Computed values

monoclinic Na$_{3}$Co$_{2}$AlO$_{6}$ (C2/m) | PBEsol, harmonic | ratio of upper to lower edge frequency of the lowest phonon band gap (PBEsol, 1 if no gap): 1 | PBEsol zero-point energy: 72.5 meV/atom | S$_{vib}$ (298 K, PBEsol): 181 J/(mol K) | PBEsol harmonic phonon heat capacity C$_{V}$ at 298 K: 222 J/(mol K)
O3-sodium cobalt oxide (NaCoO2) (R$\bar{3}$m) | DFT (PBEsol) | lowest optical-branch frequency at the BZ center (negative for an imaginary mode): 198.6 cm^-1 | directionally averaged linear coefficient of thermal expansion (CTE) at 300 K: 9.964 10⁻⁶/K | linear thermal expansion coefficient perpendicular to the c axis at 300 K: 6.833 10⁻⁶/K | linear expansion coefficient α$_{∥c}$ at 300 K: 16.23 10⁻⁶/K | thermodynamic Grüneisen parameter γ$_{th}$ at 300 K: 1.361 | isobaric heat capacity at 300 K: 75.24 J/(mol K) [lab value: linear thermal expansion coefficient 17.1 10⁻⁶/K (O3-type layered, powder, along c, 300 K, temperature-dependent synchrotron XRD), linear thermal expansion coefficient 9.8 10⁻⁶/K (O3-type layered, powder, in the basal plane, 300 K, temperature-dependent synchrotron XRD)]
La3Au3Sb4 (I-43d), element: Sb | a learned potential, harmonic, at constant volume, on a structure that the potential relaxed and DFT didn't | lattice specific heat C$_{v}$ at 298 K (harmonic phonons, ML potential): 243 J/(mol K)
trigonal TiTeS (P$\bar{3}$m1) | r2SCAN+rVV10, harmonic | r2SCAN ratio of the top to the bottom of the first phonon gap (1 if gapless): 1 | DFT-r2SCAN zero point energy: 32.8 meV/atom | lattice vibrational entropy (r2SCAN, T = 298 K): 98.4 J/(mol K) | harmonic phonon specific heat C$_{ph}$ at 298 K using the r2SCAN functional: 69.9 J/(mol K)